ilmenite NbLiO3, +0.5% (0001) biaxial strain | GGA-PBEsol | volume per atom: 11.1 Å³/atom; vs experiment: unstrained NbLiO3 (R-3): volume = 11.26 Å³/atom (diffraction)
double perovskite HoBa2SbO6, -3% (001) biaxial strain | PET-OMat-S (machine-learned potential) (remark: not the ground state) | volume per atom: 14.7 Å³/atom
BeCu4O5 (space group I-4m2) | r²SCAN+U | volume per atom: 9.9 Å³/atom
ZnRhY3 (space group Fmmm) | r²SCAN | volume per atom: 23.8 Å³/atom
Ga6CoBa (space group P4/mmm), at 10 gigapascals | SevenNet-l3i5 (machine-learned potential) | volume per atom: 17.4 Å³/atom
Zn4SrSi3 (space group P4/mmm) | PET-OMat-S (machine-learned potential) | volume per atom: 18.7 Å³/atom
LuGaF6 (space group R-3) | WC | volume per atom: 14.1 Å³/atom
Sc2S2Se (space group Immm) | SCAN+rVV10 | volume per atom: 22.6 Å³/atom
ordered KZnP0.5As0.5 (space group P-6m2) | r²SCAN | volume per atom: 25.2 Å³/atom
ordered Cd0.6Zn0.4S0.6Se0.4 (space group Imm2) | PET-MAD-S 1.6 (machine-learned potential) | volume per atom: 24.2 Å³/atom
ordered In0.5Ga0.5P0.5As0.5 (space group Pmm2), -1.2% [001] uniaxial strain | LDA | volume per atom: 23.4 Å³/atom
ordered CaS0.5Se0.5 (space group R-3m) | GGA-PBEsol | volume per atom: 23.8 Å³/atom